DFT results

Task: estimate the r²SCAN result for B1 ScN (remark: without LO-TO splitting).
Answer: ω_max(Γ) 300 cm^-1
In the lab, ScN (Fm-3m) shows a highest zone-centre phonon of 340.7 cm⁻¹ (film, spectroscopic ellipsometry).

Q: What does r²SCAN give for monoclinic ScZrGe2 (space group P2/c)?
A: The electron occupation of the 4p subshell per germanium atom is 3.0 and the occupied Ge 4p band center relative to the Fermi level is -3.18 eV.

Q: What does WC give for tetragonal ZrCoNiSi2 (space group I-4m2)?
A: The net magnetization is 0.10 μ_B/atom.

Q: What does r2SCAN+rVV10 give for monoclinic Rb6I5Cl (space group C2/m)?
A: The ΔE_hull is 12 meV per atom, the cohesive energy (E_coh) is 2.92 eV per atom, the ρ_calc is 3.54 g/cm³ and the formation energy with SOC is -1.782 eV per atom.

Task: estimate the r2SCAN+rVV10 result for EuBr3·6H2O (space group P2/c).
Answer: elastic stiffness constant C44 5.0 GPa, elastic stiffness constant C55 9.0 GPa, elastic stiffness constant C66 9.8 GPa, elastic stiffness constant C15 2.5 GPa, elastic stiffness constant C25 1.3 GPa and elastic stiffness constant C35 -2.3 GPa

Q: What does r2SCAN+rVV10 give for La4SnSbTe2 (space group P2/m)?
A: The average QTAIM atomic volume of La is 24.9 Å3, the average QTAIM atomic volume of Sn is 44.7 Å3, the average QTAIM atomic volume of Sb is 44.4 Å3 and the average QTAIM atomic volume of Te is 44.3 Å3.

Task: estimate the HSE06 result for WSTe (space group F-43m) (remark: doubtful: it includes the strain energy of another functional's geometry).
Answer: ΔH_f -0.40 eV per atom

Q: What does r²SCAN give for NiRhCu6 (space group P4/mmm)?
A: The interband part of Im ε(ω) at a photon energy of 3 eV is 11 and the interband part of Im ε(ω) at a photon energy of 5 eV is 6.8.

Q: What does r²SCAN give for InGaSn6 (space group P4/mmm)?
A: The minimum gallium–tin bond distance d_min is 3.21 Å, the smallest tin–tin separation d_min is 3.21 Å and the minimum indium–tin bond distance d_min is 3.30 Å.

Q: What does r²SCAN give for tetragonal YPt3Si (space group I4mm)?
A: The σ_abs/V for a small spherical nanoparticle in water at λ = 400–700 nm is 16 μm²/μm³ and the σ_abs/V for a small spherical nanoparticle in water at λ = 700–1350 nm is 5.2 μm²/μm³.

Task: estimate the WC result for trigonal Mg2HgMnTe4 (space group P3m1) (remark: not the ground state).
Answer: ΔH_f -0.41 eV per atom

Q: What does r²SCAN give for cubic Ta4Co2N (space group Fd-3m)?
A: The α_V/3 at 300 K is 6.0 ppm/K, the linear thermal expansivity α averaged over the range 300–1000 K is 6.6 ppm/K, the full-QHA average linear expansion coefficient α at 300 K is 6.2 ppm/K, the electronic contribution to the thermal expansion coefficient is 0.1 ppm/K, the average Gruneisen parameter at 300 K is 1.68 and the isochoric temperature derivative of pressure at 300 K is 4.6 MPa/K.

Q: What does MACE-MPA-0 (machine-learned potential) give for triclinic AgSiF6 (space group P-1)?
A: The lowest zone-center optical phonon frequency (negative if imaginary) is 76.98 cm^-1.

Task: estimate the r²SCAN result for orthorhombic Hf2Mn3Ge4 (space group Fmmm).
Answer: B_0 140 GPa

Q: What does r2SCAN + SOC give for monoclinic In6Se7 (space group P21/m) (remark: The undoped crystal's own electrons and holes change the coefficient by 10 μV/K or more up to 10¹⁹ per cm³ at 300 K, up to 10¹⁹ at 600 K and up to 10²⁰ at 900 K, and the second set's often at heavier doping and lower temperature too. Those values, of which some even have their sign reversed, hang on the gap, and on giving electrons and holes the same relaxation time. r2SCAN usually makes a gap too narrow. HSE06 gives these bands a gap of 0.30 eV)?
A: The Seebeck coefficient α (undoped, direction of maximum σ, T = 300 K) is 67 uV/K, the Seebeck coefficient α (undoped, direction of maximum σ, T = 600 K) is 37 uV/K, the Seebeck coefficient α (undoped, direction of maximum σ, T = 900 K) is -76 uV/K, the intrinsic Seebeck coefficient along the second most conductive axis at 300 K is -69 uV/K and the intrinsic Seebeck coefficient along the second most conductive axis at 600 K is -70 uV/K.

Q: What does r2SCAN+U give for tetragonal NaAgCuF6 (space group P42nm)?
A: The atomic volume is 12.8 Å^3/atom.